First-principles data

r²SCAN+rVV10 predicts that CaB12Cl12 (C2/c) has a ΔE_f of -1.05 eV/atom.
r2SCAN predicts that Sr3Ir2Ga4 (C2/m) has a density of states at the Fermi level of 0.54 per eV per atom.
GW (G₀W₀@r²SCAN) predicts that ScVO4 (Cmcm) has a computed direct band gap of 5.25 eV, a spectral weight of the quasiparticle peak at the VBM of 0.74 and a renormalisation factor Z at the conduction-band minimum of 0.75. When ScVO4 (I41/amd) is measured, the optical gap is 3.49 eV (77 K, lowest band of the luminescence excitation spectrum).
r2SCAN gives Mo15N16 (Cm) a mean atoms-in-molecules (AIM) basin volume for Mo of 10.7 Å3 and a mean atoms-in-molecules (AIM) basin volume for N of 9.8 Å3.
r2SCAN gives MgPtO3 (R3c) an incompressibility of 201 GPa.
r2SCAN gives Nb2RhGa (Pmmm) a ρλ along the worst axis of 12.9 ×10⁻¹⁶ Ω m².
r²SCAN+rVV10 gives Eu2GeSe4 (P21) a single-crystal elastic constant C46 of -0.8 GPa.
r2SCAN predicts that YPSe (Pnma) has an incompressibility of 75 GPa.
PET-OMat-S (machine-learned potential) predicts that Cd3HgS2Se2 (P3m1) has an incompressibility of 47 GPa.
r2SCAN gives LaCe2AcN4 (P2/m) a DOS(E_F) (with SOC) of 0.59 per eV per atom.
r²SCAN+rVV10 gives P-6m2 tungsten mononitride (10-12)/P-3m1 CaMg2Sb2(0001) a minimum distance across the interface d_min of 2.06 Å and an interface dipole of 1.58 eV.
HSE06, on the structure from r²SCAN+U, of the electrons alone, at long wavelengths predicts that Ho2Mn2O7 (Fd-3m) has a refractive index from the HSE06 hybrid functional of 2.479 and a HSE06 birefringence of 0.000.
TM gives wurtzite HgS (P63mc) (remark: doubtful: it includes the strain energy of another functional's geometry) a ΔE_f of -0.12 eV/atom. As measured, HgS (α (cinnabar), P3121) has a formation enthalpy of -58.2 kJ/mol (298 K).
r2SCAN predicts that KCa2La2Fe2TiSbO12 (P-1) has an incompressibility of 72 GPa.
r²SCAN+rVV10 shifted to the HSE06 gap gives C5H6ClN3 (P21/c) a refractive index n_b at 589 nm of 1.68, a refractive index for 589 nm light polarised at an angle of 49° to the a-axis of 1.90 and a principal refractive index at 589 nm (axis inclined 35° to c) of 2.08.
r2SCAN predicts that a (100)-oriented CuMgZnF6 surface (P42nm) (terminated by 3 F over CuMgZn) has a site-projected magnetic moment of the outermost Cu atoms of 0.77 μB.
r²SCAN+rVV10 predicts that Fm-3m diiridium phosphide (100)/P-6m2 niobium nitride (10-10) has an interface separation energy of 3.50 J/m², a minimum distance across the interface d_min of 2.04 Å and a contact potential difference (CPD) of -0.53 eV.
r2SCAN predicts that the (100) surface of La2CP (P1) (ending in P over La and La and, on the other side, ending in La over La and CP) has a surface energy γ̄ (mean of top and bottom surfaces) of 0.90 J/m² and a mean direction-averaged surface stress (tensile positive) of 0.9 N/m.
r²SCAN+rVV10 predicts that C12H11N3OS (P-1) has an electron effective mass along a direction 14° from [100] of 1.2 m₀, an effective mass of electrons at an angle of 19° to the crystallographic c axis of 2.5 m₀ and an effective electron mass at 4° to the b* axis of 17 m₀.
r2SCAN gives Rb3La3NpO8 (R-3m) an effective density of states at the valence band edge at 300 K of 1.5e+21 cm^-3, a valence-band separation E_v1 − E_v2 within the VBM spin channel of 0.00 eV and an absolute energy difference between the majority- and minority-spin VBMs of 2.46 eV.
r²SCAN + SOC gives BaSb2 (P21/m) (remark: The undoped crystal's own electrons and holes change the coefficient by 10 μV/K or more up to 10²⁰ per cm³ at 300 K, up to 10²⁰ at 600 K and up to 10²⁰ at 900 K, and the second set's often at heavier doping and lower temperature too. Those values, of which some even have their sign reversed, hang on the overlap, and on giving electrons and holes the same relaxation time. r2SCAN can close a real gap. HSE06 gives these bands no gap) a thermopower of the undoped material at 300 K assuming DOS-proportional scattering of 21 uV/K, a thermopower of the undoped material at 600 K assuming DOS-proportional scattering of 27 uV/K and a thermopower of the undoped material at 900 K assuming DOS-proportional scattering of 25 uV/K.
r2SCAN gives MgHf3C2N2 (R-3m) a modulus of rigidity (G) of 161 GPa and a Young's modulus of elasticity of 388 GPa.
HSE06 predicts that BaFe2S4 (Cccm) has a computed direct band gap of 2.92 eV.
HSE06 gives an oxygen–beryllium divacancy (V(O)–V(Be)) in bromellite (BeO) a complex binding energy (V(Be)^{×} + V(O)^{••} -> (V(Be)–V(O))^{••}, > 0 is attractive) of 1.61 eV, a complex binding energy (V(Be)′ + V(O)^{••} -> (V(Be)–V(O))^{•}, > 0 is attractive) of 2.69 eV, a complex binding energy (V(Be)′′ + V(O)^{••} -> (V(Be)–V(O))^{×}, > 0 is attractive) of 3.75 eV, a complex binding energy (V(Be)′′ + V(O)^{•} -> (V(Be)–V(O))′, > 0 is attractive) of 2.25 eV and a complex binding energy (V(Be)′′ + V(O)^{×} -> (V(Be)–V(O))′′, > 0 is attractive) of 0.46 eV.